Compound & Symmetry & Theory & Result & expt. \\
\hline
Pt4ZnAlSi & P4/mmm & r²SCAN, harmonic & ratio of the lowest phonon gap's upper edge to its lower (1 if there is no gap) by r2SCAN 1.16; zero-point energy by r2SCAN 32.2 meV per atom; vibrational entropy at 298 K by r2SCAN 237.3 J/(mol K) & - \\
Zr$_2$TcH$_6$ & I4/mmm, #139 & PBEsol, harmonic & ratio of the lowest phonon gap's upper edge to its lower (1 if there is no gap) by PBEsol 3.97; zero-point energy by PBEsol 158.3 meV per atom; vibrational entropy at 298 K by PBEsol 100.8 J/(mol K); harmonic heat capacity at 298 K by PBEsol 87.3 J/(mol K) & - \\
CsCl-type LiHg & - & PET-OMAD-S (machine-learned potential) & mean linear thermal expansion coefficient at 300 K 38.96 10⁻⁶/K; mean Grüneisen parameter at 300 K 2.007; heat capacity at constant pressure at 300 K 48.86 J/(mol K); entropy at 298.15 K 78.78 J/(mol K) & - \\
lutetium nickel borocarbide (LuNi2B2C) & I4/mmm, #139 & PBEsol & lowest optical phonon at the zone centre (negative if imaginary) 110.8 cm⁻¹; mean linear thermal expansion coefficient at 300 K 6.902 10⁻⁶/K; mean Grüneisen parameter at 300 K 1.391; heat capacity at constant pressure at 300 K 115.08 J/(mol K); entropy at 298.15 K 123.78 J/(mol K) & - \\
CsTa2O5H & I41md & a learned potential, harmonic, on a structure that the potential relaxed and DFT didn't & ratio of the lowest phonon gap's upper edge to its lower (1 if there is no gap) by a learned potential 1.1; zero-point energy by a learned potential 76.8 meV per atom; vibrational entropy at 298 K by a learned potential 209.7 J/(mol K) & - \\
BaSmFe$_2$O$_5$ & P4/mmm, #123 & PBEsol, harmonic & vibrational entropy at 298 K by PBEsol 225.0 J/(mol K); lowest phonon among the waves that double the cell (negative if imaginary) by PBEsol 53 cm⁻¹; highest phonon at Γ without the LO shift by PBEsol 495 cm⁻¹; mean phonon frequency by PBEsol 265 cm⁻¹; zero-point energy by PBEsol 49.3 meV per atom; ratio of the lowest phonon gap's upper edge to its lower (1 if there is no gap) by PBEsol 1 & - \\
HoZrN$_2$ & R-3m, #166 & PBEsol, harmonic, at constant volume & harmonic heat capacity at 298 K by PBEsol 80.4 J/(mol K) & - \\
HfTiPt6 & P4/mmm & PBEsol, quasi-harmonic to first order, at constant pressure, with the electrons' part, if any & heat capacity at constant pressure at 300 K by PBEsol 196.8 J/(mol K) & - \\
RbLa$_3$O$_5$ & R3m, #160 & r²SCAN, harmonic & ratio of the lowest phonon gap's upper edge to its lower (1 if there is no gap) by r2SCAN 1.05; zero-point energy by r2SCAN 42.2 meV per atom; vibrational entropy at 298 K by r2SCAN 266.4 J/(mol K) & - \\
barium silicide (BaSi2) & R-3m, #166 & PBEsol, quasi-harmonic to first order, at constant pressure, with the electrons' part, if any & heat capacity at constant pressure at 300 K by PBEsol 69.9 J/(mol K) & - \\
B1 zirconium(III) nitride (ZrN) & - & PET-OMAD-S (machine-learned potential) & mean linear thermal expansion coefficient at 300 K 6.803 10⁻⁶/K; mean Grüneisen parameter at 300 K 1.769; heat capacity at constant pressure at 300 K 39.70 J/(mol K); entropy at 298.15 K 38.62 J/(mol K) & linear thermal expansion coefficient = 7.2 10⁻⁶/K (cubic, 293 to 1273 K), heat capacity = 40.46 J/(mol K) (298.15 K), standard entropy = 38.86 J/(mol K) (298 K) \\
ZrPd2 & I4/mmm & PBEsol & entropy at 298.15 K 115.77 J/(mol K) & - \\
rock salt muriate of potash (KCl) & Fm-3m, #225 & PET-OMAD-S (machine-learned potential) & mean linear thermal expansion coefficient at 300 K 40.09 10⁻⁶/K; mean Grüneisen parameter at 300 K 1.630; heat capacity at constant pressure at 300 K 51.48 J/(mol K); entropy at 298.15 K 84.18 J/(mol K) & linear thermal expansion coefficient = 36 10⁻⁶/K (sylvite), Grüneisen parameter = 1.45 (halite), heat capacity = 51.3 J/(mol K) (298.15 K, evaluated compilation), standard entropy = 82.59 J/(mol K) (298.15 K) \\
L12 TiPt3 & Pm-3m & r²SCAN, quasi-harmonic to first order, at constant pressure, with the electrons' part, if any & heat capacity at constant pressure at 300 K by r2SCAN 98.8 J/(mol K) & - \\
LiBaBi & P63/mmc & r²SCAN, harmonic & ratio of the lowest phonon gap's upper edge to its lower (1 if there is no gap) by r2SCAN 1.84; zero-point energy by r2SCAN 25.5 meV per atom; vibrational entropy at 298 K by r2SCAN 129.6 J/(mol K) & - \\
triberyllium diphosphide (Be3P2) & P4$_2$/nmc, #137 & a learned potential, harmonic, on a structure that the potential relaxed and DFT didn't & ratio of the lowest phonon gap's upper edge to its lower (1 if there is no gap) by a learned potential 1.03; zero-point energy by a learned potential 70.7 meV per atom; vibrational entropy at 298 K by a learned potential 80.5 J/(mol K) & - \\